Simulation summary

Calculations on La₁₂Rh₆In (Im-3) with r2SCAN yield an electric field gradient Vzz at In of 0.00 ×10²¹ V/m².
With r2SCAN, we obtain for Ca₂RuAsO₆ (C2/m) a density of 5.294 g/cm³, an average distance from each atom to its closest neighbor of 1.953 Å, a lattice parameter a of 9.316 Å, a lattice parameter b of 5.318 Å, a length of lattice vector c of 5.407 Å and a lattice parameter β (conventional cell) of 124.4 degrees.
With LDA, we obtain for β-tin (I4₁/amd) ((110) biaxial strain, ε = -2%) a near-Fermi-level density of states (DOS, window half-width ≈ 0.2 eV) of 0.478 states/eV per atom, an average vF of 12.70 10⁵ m/s, a ħω_p (directional average) of 9.442 eV, a bulk resistivity × MFP, directional mean of 8.035 10⁻¹⁶ Ω m², an E_strained − E_unstrained of 7.880 meV atom⁻¹ and a mean biaxial stress (tension positive) of -2.288 GPa.
Calculations on SrCu₃Sn₄O₁₂ (Im-3) with r2SCAN yield a bulk modulus B0 of 199 GPa.
Calculations on stannite-type Cu₂HgSnS₄ with r2SCAN+rVV10 yield a ΔEf of -0.39 eV per atom.
Calculations on n-type carriers in Ba₃In₂O₅Cl₂ (I4/mmm) with HSE06 with spin–orbit coupling yield a thermopower at 600 K for a doping level of 1e+18 cm⁻³ of -455 μV/K, a thermopower at 600 K for a doping level of 1e+19 cm⁻³ of -262 μV/K and a thermopower at 600 K for a doping level of 1e+20 cm⁻³ of -99 μV/K.
With r2SCAN, we obtain for DyCo₄B (P6/mmm) (remark: 4f moments left out; the magnetic order is undecided) a largest atom-resolved magnetic moment of 1.91 μ_B, a saturation magnetization of 0.71 T and a Fermi-level spin polarization magnitude of 29 %. As measured, it has a saturation moment per atom of 1.03 μB (CeCo4B type, 4.2 K).
With r2SCAN+U, we obtain for BiNiIn2O6 (R3) a shear modulus of elasticity of 59.0 GPa, an E of 157 GPa, a lateral contraction ratio ν of 0.33, a density of 7.75 g/cm³, a B of 153 GPa and an A^U of 0.14.
With GFN1-xTB (tight binding), we obtain for bismuth telluride (C2/m) a volume per atom of 30.2 Å^3/atom. Measurements on Bi2Te3 (R-3m) find a volume of 33.87 Å³/atom (diffraction).
Calculations on Pb₂RuO₅ (I4mm) with r2SCAN+rVV10 yield an electron effective mass m* of 4.70 m_0.
With r2SCAN, we obtain for LaTi₂Sn (Cmcm) a bulk modulus B0 of 72 GPa.
With LDA, we obtain for Ba2SrCaP2O (Cmme) (remark: doubtful: it includes the strain energy of another functional's geometry) a ΔEf of -1.75 eV per atom.
With HSEsol, we obtain for Hf₄Ta₄TeSe₃ (I4mm) a near-Fermi-level density of states (DOS, window half-width ≈ 0.4 eV) of 0.457 states/eV per atom.
With r2SCAN, we obtain for Y₃MnGa₁₂ (P4/mmm) an elastic constant C11 of 120 GPa, an elastic constant C12 of 48.0 GPa, an elastic constant C13 of 51.0 GPa, an elastic constant C33 of 102 GPa, an elastic constant C44 of 40.8 GPa and an elastic constant C66 of 32.1 GPa.
With r2SCAN, we obtain for Hf3AlCN (P-3m1) an electric field gradient Vzz at N of -0.59 ×10²¹ V/m², an EFG asymmetry (N) of 0.00, a N quadrupolar coupling magnitude of 0.294 MHz and a highest-frequency N NQR line of 0.220 MHz.
Calculations on electrons in AgBF4 (Pnma) with r2SCAN with spin–orbit coupling yield a peak thermoelectric power factor per relaxation time at 900 K of 17 ×10¹⁰ W/(m K² s).
With vdW-DF2, we obtain for a neutral O vacancy in H₆Cu₃ZnO₆Cl₂ (P-3m1) (36-atom supercell, referenced to the pure elements) (remark: doubtful: it includes the strain energy of another functional's geometry) a defect formation energy of 2.87 eV.
With r2SCAN, we obtain for Sr2Cu2In (Immm) a volume-specific absorption cross-section σ_abs/V of a small sphere in H₂O (400–700 nm) of 32 μm²/μm³ and a volume-specific absorption cross-section σ_abs/V of a small sphere in H₂O (700–1350 nm) of 4.6 μm²/μm³.
With HSE06, we obtain for an As vacancy in ordered AlSb₀.₇₅As₀.₂₅ (P-43m) (remark: further charges may be stable) a (+1/+3) thermodynamic transition level above the valence band edge of 0.24 eV, a (+1/+3) thermodynamic transition level below the conduction band edge of 1.20 eV, a (−1/+1) thermodynamic transition level above the valence band edge of 0.86 eV and a (−1/+1) thermodynamic transition level below the conduction band edge of 0.58 eV.
With PBEsol+DMFT, we obtain for a (10-10)-oriented surface of TaCrAlC (P6₃mc) (5.1 Å thick film) a largest paramagnetic-state d-shell local moment at long times of 2.608 μ_B and a highest instantaneous on-site magnetic moment of the d electrons of 3.095 μ_B.
Calculations on n-type carriers in calcium magnesium nitride (P-3m1) with HSE06 with spin–orbit coupling yield a peak thermoelectric power factor per relaxation time at room temperature of 9.6 ×10¹⁰ W/(m K² s), a peak thermoelectric power factor per relaxation time at 600 K of 33 ×10¹⁰ W/(m K² s) and a peak thermoelectric power factor per relaxation time at 900 K of 62 ×10¹⁰ W/(m K² s).
With HSE06, we obtain for GeReO₄ (P2₁/c) a volume per atom of 10.3 Å^3/atom.
With r2SCAN+rVV10, we obtain for CsThBr₅ (C2/c) an average Bader charge of Cs of 0.87 e, an average Bader charge of Th of 2.44 e and an average Bader charge of Br of -0.66 e.
Calculations on Zr₅Ru₃ (P4/mmm) (uniaxial strain ε = -1.5% along [110]) with HSE06 yield a calculated energy gap of 0.00 eV.
With r2SCAN, we obtain for V4Fe3Ru (P4/mmm) an electric field gradient Vzz at V of 0.14 ×10²¹ V/m², an EFG asymmetry (V) of 0.16, a V quadrupolar coupling magnitude of 0.182 MHz, a highest-frequency V NQR line of 0.039 MHz, an electric field gradient Vzz at Ru of 0.78 ×10²¹ V/m² and an EFG asymmetry (Ru) of 0.00.
Calculations on a (111)-oriented surface of Pb₃Bi₂Te₆ (Fddd) with r2SCAN+rVV10 yield a γ_surf of 0.36 J/m^2.
With strained cells' levels (r2SCAN, without spin-orbit coupling), we obtain for MgSnSb₂ (I-42d) (temperature: 600, bands: hse06, carriers: holes, doping: 19) a deformation potential E_def of the valence band of 1.8 eV.
With r2SCAN, we obtain for Cr₄Ir₅Zn (P4/mmm) a volume dependence of the magnetic moment, ∂ln m/∂ln V of 1.73 and a B of 227 GPa.
With r2SCAN+rVV10 shifted to the HSE06 gap, we obtain for Ba₂Te₃ (P-1) a refractive index extrapolated to infinite wavelength of 2.87, a clamped-ion dielectric permittivity ε(∞) of 8.24, a static electronic birefringence of 1.342, a birefringence (λ = 589 nm) of 4.498 and a threshold energy for direct absorption of 1 per micrometer of 1.76 eV.
Calculations on Co4NiPtGa6 (I4/mmm) with r2SCAN yield a near-Fermi-level density of states (DOS, window half-width ≈ 0.4 eV) of 0.378 states/eV per atom.
Calculations on a Te vacancy in digallium pentatelluride (Cmc2₁) (Wyck. 4a, frac. coords. 0 0.14 0.57) with HSE06 (remark: further charges may be stable) yield a (0/+2) thermodynamic transition level above the valence band edge of 0.10 eV, a (0/+2) thermodynamic transition level below the conduction band edge of 1.14 eV, a (−1/0) thermodynamic transition level above the valence band edge of 1.07 eV, a (−1/0) thermodynamic transition level below the conduction band edge of 0.17 eV, a (−2/−1) thermodynamic transition level above the valence band edge of 1.24 eV and a (−2/−1) thermodynamic transition level below the conduction band edge of 0.00 eV.
With r2SCAN, we obtain for olivine-type CaYGaO₄ a specific isochoric heat capacity cv at T = 298 K of 0.523 kJ/(kg K).